Simulation summary

compound & space group & measured & theory & volume [Å³/atom] \\
\hline
tetragonal ScZrN2 (scandium zirconium nitride) & P4/mmm, No. 123 & - & DFT (r2SCAN) & 12 \\
trigonal VW2S4Cl2 & P-3m1, No. 164 & - & r2SCAN+rVV10 & 19 \\
beta-lithium ferrophosphate & - & LiFePO4 (Pnma): volume = 10.40 Å³/atom (293 K, diffraction) & r2SCAN+U & 10 \\
triclinic LiNi2F5 (lithium nickel fluoride) & P-1, No. 2 & - & DFT-PBE & 11 \\